Al2GeS in I-42d, electrons by HSE06 + SOC => Seebeck coefficient (1e+18 cm⁻³ doping, 300 K) -417 μV K⁻¹, Seebeck coefficient (1e+19 cm⁻³ doping, 300 K) -228 μV K⁻¹, Seebeck coefficient (1e+20 cm⁻³ doping, 300 K) -86 μV K⁻¹, Seebeck coefficient (1e+21 cm⁻³ doping, 300 K) -26 μV K⁻¹
GaAl$_2$N$_3$ in I$\bar{4}$m2, +2.4% uniaxial strain along [100] by B3LYP => calculated band gap E$_g$ 4.94 eV; vs measured: GaAl2N3 (alloy, P63mc): band gap 4.87 eV (film, optical transmittance and reflectance)
AuPd4 in R-3m by vdW-DF3-opt2 (remark: doubtful: it includes the strain energy of another functional's geometry) => E$_{form}$ -0.01 eV atom⁻¹
Ba$_2$LaSbO$_6$ in R$\bar{3}$, substitutional N on the O site (NO) by r2SCAN with HSE06 band edges => zero-phonon line for electron capture in charge state 0 3.56 eV